Computed values

Q: What does PBEsol give for PbZrS2 (#194)?
A: The phonon-limited resistivity along the most conductive direction at 300 K is 36.91 μΩ cm, the ratio of the largest to the smallest principal resistivity is 1.38, the resistivity due to phonon scattering at 77 K, calculated with Ziman's formula is 7.97 μΩ cm, the temperature coefficient of the phonon-limited resistivity at 300 K is 0.35 % per K, the τ_Drude(300 K) is 5.2 fs and the unscreened plasma energy ħω_p calculated with the PBEsol functional is 4.82 eV.

Q: What does vdW-DF2 give for a 2D form of r-BN (number of layers: 2)?
A: The energy of cleavage is 0.4 J/m^2.

Q: What does PBEsol give for LaAlSi (#109)?
A: The heat of formation is -0.7 eV per atom.

Q: What does r2SCAN+rVV10 give for Li2Sb (#63)?
A: The cell volume per atom is 20 A^3/atom.
Experiment gives Li2Sb (P-62c) a volume of 19.83 Å³/atom (diffraction).

Task: estimate the r2SCAN result for LiReOs2 (#225).
Answer: D_calc 17.70 g/cm^3, energy above the lowest-energy combination of other phases 149 meV atom⁻¹, cohesive energy per atom 6.26 eV per atom and DOS(EF) 0.26 per eV per atom

Q: What does r2SCAN+rVV10 give for Ti2Ta3HgF2 (Cm)?
A: The D_calc is 11.55 g/cm^3, the cohesive energy per atom is 5.81 eV per atom and the DOS(EF) is 0.507 per eV per atom.

Task: estimate the HSE06 result for CaAlSiN3 (#9).
Answer: computed direct gap Eg^dir 4.76 eV
As measured, CaAlSiN3 (Cmc21) has an optical gap of 5.3 eV (powder, absorption edge, approximate, diffuse reflection).

Task: estimate the PBEsol+DMFT at 1200 K with a fixed double counting, paramagnetic result for LaCoO3 (P-1) (double counting: fixed, kelvin: 1200).
Answer: gap in the paramagnetic DMFT spectral function 0.0 eV, largest long-time local moment (z component, paramagnetic DMFT) 2.2 μ_B and largest equal-time local moment along one axis in DMFT 2.42 μ_B
Measurements on LaCoO3 (R-3c) find a band gap of 0.3 eV.

Task: estimate the PBEsol result for rhombohedral GaF3.
Answer: D_calc 4.471 g/cm^3, average nearest-neighbour interatomic distance 1.899 Å, unit-cell edge length a 4.982 Å, c-axis lattice parameter 13.13 Å and average Ga-site bond length (6 nearest neighbors) 1.899 Å
Measurements on it find a density of 4.47 g/cm³ (rhombohedral) and a = 5.012, c = 12.99 Å (293 K, diffraction).

Q: What does r2SCAN give for CoNi3 (#139)?
A: The total magnetic moment per atom is 1.0 μB/atom.
As measured, CoNi3 (Fm-3m) has a saturation moment per atom of 0.9 μB (extrapolated to 0 K and infinite field, magnetic induction).

Q: What does r2SCAN give for BeMoO4 (#216)?
A: The D_calc is 2.369 g/cm^3, the average nearest-neighbour interatomic distance is 1.640 Å, the unit-cell edge length a is 7.796 Å and the average Mo-site bond length (4 nearest neighbors) is 1.759 Å.

Task: estimate the PET-OMat-S (machine-learned potential) result for NbGe3 (I4/mmm).
Answer: heat of formation 0.1 eV per atom

Task: estimate the DD-RSH-CAM with spin-orbit coupling result for TlCaCl3 (#62).
Answer: computed band gap Eg 6.4 eV

Task: estimate the PBE result for rock-salt RbBr (#225).
Answer: computed band gap Eg 4.2 eV
In experiments on RbBr (Fm-3m), the band gap is 7.2 eV.

Task: estimate the PBE result for Zr2V2WRe (#12).
Answer: electronic density of states near the Fermi level (within about 0.2 eV) 0.821 states/eV per atom

Q: What does r2SCAN give for EuYbBe2Si2 (#164)?
A: The D_calc is 5.94 g/cm^3, the cohesive energy per atom is 4.02 eV per atom and the DOS(EF) is 1.14 per eV per atom.

Task: estimate the anisotropic Eliashberg theory in PBEsol result for BaAl5 (#191).
Answer: superconducting transition temperature from anisotropic Eliashberg theory 0.9 K

Task: estimate the r2SCAN result for AgScS2 (Fd-3m).
Answer: ε∞ 8.07, lowest optical phonon frequency 21 cm-1, highest Γ-point phonon frequency including LO–TO splitting 349 cm-1 and frequency of Ag vibrating in phase with its periodic images 55 cm-1

Task: estimate the PBE0 result for rutile SnO2 (P42/mnm) (-3% biaxial strain in the (001) plane).
Answer: computed band gap Eg 3.8 eV
In the lab, unstrained SnO2 (rutile, P42/mnm) shows a band gap of 3.5 eV.

Q: What does LDA give for a 2D form of 2H-MoTe2 (#194) (number of layers: 3)?
A: The energy of cleavage is 0.2 J/m^2.

Task: estimate the HSE06 result for Ba2LuTaO6 (#225).
Answer: computed minimum direct band gap 5.027 eV

Task: estimate the r2SCAN result for Ra2BiO4 (Cmmm).
Answer: cell volume per atom 19 A^3/atom

Task: estimate the PBEsol result for KNaLi2Te2 (#51) (1:1 superlattice).
Answer: D_calc 3.401 g/cm^3, average nearest-neighbour interatomic distance 2.983 Å, unit-cell edge length a 6.556 Å, unit cell dimension b 6.588 Å, c-axis lattice parameter 7.489 Å and mean K–neighbor distance (9 nearest neighbors) 3.446 Å

Q: What does HSE06 give for MgI2 (#60)?
A: The computed band gap Eg is 3.1 eV.